* PaAt₄ (C2/m): r2SCAN+rVV10 valence band DOS mass 13 m_0, effective density of states in the valence band at 300 K 1.2e+21 cm⁻³, spacing between the uppermost valence band and the next one of like spin 0.01 eV
* I4/mmm WSi₂(001) on an I4₁/a NbO₂(101) substrate: r2SCAN+rVV10 shortest film–substrate distance 1.67 Å, interface dipole 0.92 eV
* BaAg2MgV2O8 (P-3), (11-20) surface, ending in half a plane of O over half a plane of O and O: r²SCAN surface energy γ 0.75 J m⁻²
* zincblende MgS: r²SCAN volumetric mass density 2.06 g/cc, cohesive energy per atom 3.98 eV per atom; vs lab value: MgS (Fm-3m): density 2.68 g/cm³ (pycnometry), cohesive energy 4.04 eV per atom (with the zero-point energy taken out)
* AlAgP₂Se₆ (C2), holes: r2SCAN+SOC maximum PF/τ at 300 K with a Seebeck coefficient of at least 100 μV/K in magnitude 5.9 ×10¹⁰ W/(m K² s)
* PtY₂P₂S (P1̄): r2SCAN+rVV10 volumetric mass density 6.56 g/cc, decomposition energy (negative if stable) 95 meV atom⁻¹, cohesive energy per atom 5.80 eV per atom, electronic density of states at the Fermi level N(EF) 0.21 per eV per atom
* TeO3 (R-3c): GW (G0W0@r2SCAN) calculated minimum direct energy gap 3.39 eV, quasi-particle pole strength at the valence band top 0.75, quasiparticle weight at the conduction band minimum 0.80, calculated SOC-corrected band gap 3.37 eV, calculated minimum direct band gap with spin-orbit coupling 3.39 eV; vs lab value: band gap 3.25 eV (VF3-type rhombohedral (phase I, beta-TeO3), powder)
* InCe₃S₆ (P2₁2₁2): HSE calculated band-gap energy 1.80 eV
* Pt₂KS₃ (R3̄m), electrons: r2SCAN+SOC maximum S²σ/τ at 300 K 11 ×10¹⁰ W/(m K² s), maximum S²σ/τ at 600 K 28 ×10¹⁰ W/(m K² s), maximum S²σ/τ at 900 K 41 ×10¹⁰ W/(m K² s)
* HgMnTe₂(112̄0) (R3̄m), 7.6 Å thick: GGA-PBEsol E_vac − EF 4.49 eV
* VCrGdO₆ (Cc): HSE calculated band-gap energy 2.45 eV
* Ru on a CdZnTe₂(110) substrate: r2SCAN with HSE06 band edges (remark: this method failed a lab check: a barrier's change between two contacts on one III–V crystal; this method failed a lab check: a barrier's change between two nitrides or other such compounds on Si or Ge) Ec − EF at the interface 0.61 eV, EF − Ev at the interface 0.87 eV
* Sn₂V (Fddd): r²SCAN V 3d contribution to N(EF) in states per eV per V atom 0.75, Sn 5s contribution to N(EF) in states per eV per Sn atom 0.040, Sn 5p contribution to N(EF) in states per eV per Sn atom 0.26
* PtYGe (Pnma): r²SCAN square root of the per-axis mean-square displacement (MSD) of Y at 0 K 0.039 Å, square root of the per-axis mean-square displacement (MSD) of Pt at 0 K 0.032 Å, square root of the per-axis mean-square displacement (MSD) of Ge at 0 K 0.040 Å
* Ir₂Ta (Cmmm), -3% uniaxial strain parallel to [100]: GGA-PBEsol density of states N(E) averaged over approximately EF ± 0.2 eV 0.496 states/eV per atom, strain energy per atom 14.52 meV atom⁻¹, uniaxial normal stress (compression negative) -9.968 GPa
* AgMn2AlO4 (I-42m): PET-OMat-S (machine-learned potential) (remark: not the ground state) bulk elastic modulus 109 GPa
* Pt2Cu3Au3 (Pm), Pm order with 43% unlike pairs: GGA-PBEsol ΔHf -0.01 eV per atom
* GdCsSiS₄ (P2₁2₁2₁): r²SCAN (remark: the magnetic order is undecided) largest atomic magnetic moment 6.98 Bohr magnetons, saturation magnetization 0.00 T, energy of the lowest non-ferromagnetic order relative to the ferromagnetic state 0.0 meV per magnetic atom
* Zr₈ON₇ (Fm3̄m): isotropic Eliashberg theory in r2SCAN superconducting transition temperature from isotropic Eliashberg theory 11.9 K
* K2CuBr2Cl2 (Cmmm): r2SCAN+rVV10 electron effective mass along [100] 2.2 m_0, electron effective mass me* along the b direction 5.8 m_0
* LuSeCl (F4̄3m): TASK mh* (harmonic average over directions) 0.639 m_0, median photon energy of the optical transitions 7.827 eV
* RhZr₂ (Cmcm): r²SCAN distance between the nearest zirconium and rhodium atoms 2.80 Å
* L12 TaCo3 (Pm-3m), +2.4% biaxial strain in the (111) plane: EAM (force field) softest optical mode frequency at q = 0 (negative if unstable) 139.7 cm^-1
* CrCoCu₂O₄ (P3̄m1): r2SCAN+U mean vibrational wavenumber of the Cu sublattice 170 cm^-1, mean vibrational wavenumber of the Co sublattice 344 cm^-1, mean vibrational wavenumber of the Cr sublattice 331 cm^-1, mean vibrational wavenumber of the O sublattice 537 cm^-1
* CuPdTi₄ (Cmmm): r²SCAN hyperbolic bandwidth 0.00 eV, absorptive part ε2 of the interband dielectric function averaged from 800 to 2500 nm 38
* Al₂GaScN₄ (Pmm2): mBEEF ΔHf -1.33 eV per atom
* AgSb5O13 (Cmcm): r²SCAN phonon free energy at 50 K 71 meV atom⁻¹, phonon free energy at 100 K 70 meV atom⁻¹, phonon free energy at 200 K 60 meV atom⁻¹, phonon free energy at 298 K 44 meV atom⁻¹, phonon free energy at 600 K -42 meV atom⁻¹, phonon free energy at 1000 K -210 meV atom⁻¹
* Co₁₁CuO₁₆ (P2/m): HSE largest magnitude of the magnetisation integrated over one Co-centred atomic sphere 2.49 Bohr magnetons, largest magnitude of the magnetisation integrated over one Cu-centred atomic sphere 1.06 Bohr magnetons, largest magnitude of the magnetisation integrated over one O-centred atomic sphere 0.18 Bohr magnetons
* PdSmSb (P6₃/mmc): r²SCAN elastic stiffness C11 171 GPa, elastic stiffness C12 109 GPa, elastic stiffness C13 55.2 GPa, elastic stiffness C33 105 GPa, elastic stiffness C44 35.5 GPa
* CaNi₃P₄O₁₄ (P2₁/c): r2SCAN+U square root of the per-axis mean-square displacement (MSD) of Ca at 298 K 0.096 Å, square root of the per-axis mean-square displacement (MSD) of Ni at 298 K 0.070 Å, square root of the per-axis mean-square displacement (MSD) of P at 298 K 0.063 Å, square root of the per-axis mean-square displacement (MSD) of O at 298 K 0.084 Å
* Ga₈Ir₃Sr₃ (Immm): r²SCAN ρλ product along the least favorable axis 26.6 ×10⁻¹⁶ Ω m²
* Mg2Si (Pnma): r²SCAN 3p-projected electron count per Si site in the occupied bands 4.4, occupied Si 3p band center relative to the Fermi level -2.44 eV